Computed values

## L10 PtZn [P4/mmm]
PET-OMAD-S (machine-learned potential) results
remark: without LO-TO splitting
highest zone-center phonon: 201 cm-1

## trigonal Hg₃NbF₆ [P-31m]
r2SCAN+rVV10 results
density: 8.20 g/cm³
cohesive energy: 3.77 eV/atom
states at Fermi level: 0.082 per eV per atom

## cubic TaRuSb [F-43m]
PET-OMAD-S (machine-learned potential) results
remark: without LO-TO splitting
highest zone-center phonon: 217 cm-1

## orthorhombic PtC₂O₂Cl₂ [Cmcm]
r2SCAN+D4 results
formation energy: -0.73 eV/atom

## orthorhombic PtRu₂GaAl₂(1 0 0) surface [Cmmm], film thickness 4.2 Å
DFT (PBEsol) results
remark: doubtful: it includes the strain energy of another functional's geometry
surface energy: 2.33 J/m2

## rhombohedral CrFeO₃ [R-3]
WC results
largest spin moment on one atom: 3.702 μB

## monoclinic HoNb₂₁O₅₄ [P2]
r2SCAN meta-GGA results
formation energy: -2.91 eV/atom

## ScGaN2 [R3m]
rSCAN results
hole mass (harmonic mean over directions): 0.828 m_e

## rhombohedral MgCd₃Te₄ [R3m]
HSE06 hybrid DFT results
theoretical least direct gap: 1.86 eV

## hexagonal LaScO₃ [P-6m2], at 3 GPa
vdW-DF-C09 results
volume: 18.0 Å³/atom
measured: LaScO3 (Pnma) at ambient pressure: volume 13.31 Å³/atom (diffraction)

## monoclinic TiSnS₄ [Pc], (001)-plane biaxial strain: -1.2%
DFT-LDA results
energy relative to the unstrained cell: 2.009 meV/atom
mean in-plane stress, positive in tension: -1.451 GPa

## trigonal V₃Ru₂Rh₄Ga₃ [P-3m1]
r2SCAN meta-GGA results
formation energy: -0.55 eV/atom